Calculated properties

## wurtzite GaAs in P63mc, +1.5% biaxial strain in the (0001) plane, other dimensions held
Tersoff (force field) results
remark: without LO-TO splitting
highest-frequency Γ mode without LO–TO splitting: 337 cm^-1
experimental value: GaAs (P63mc): highest zone-centre phonon = 267 cm⁻¹ (nanostructure, Raman scattering at room temperature)

## tetragonal Mg2SnP2Te in I-4m2
r2SCANh results
calculated energy gap: 1.60 eV